According to GGA-PBEsol, PtCu3 (space group Pmmm) has a min. optical phonon freq. at Γ (imag. as negative) of 108.7 cm⁻¹, an average linear thermal expansion coefficient at 300 K of 11.79 10⁻⁶/K, a mean Gruneisen parameter ⟨γ⟩ (300 K) of 2.113, a constant-pressure heat capacity at 300 K of 97.72 J/(mol K) and an absolute entropy at 298.15 K of 136.08 J/(mol K). When NiP2 (C2/c) is measured, the standard entropy is 73.3 J/(mol K) (298 K). When NiP2 (cubic pyrite type, Pa-3) is measured, the heat capacity is 66.96 J/(mol K) (ceramic, 303.64 K, calorimetry with 4He cooling). At the GGA-PBEsol level, NiP2 (space group Pnnm) shows a min. optical phonon freq. at Γ (imag. as negative) of 163.1 cm⁻¹, an average linear thermal expansion coefficient at 300 K of 7.038 10⁻⁶/K, a mean Gruneisen parameter ⟨γ⟩ (300 K) of 1.293, a constant-pressure heat capacity at 300 K of 63.39 J/(mol K) and an absolute entropy at 298.15 K of 59.19 J/(mol K).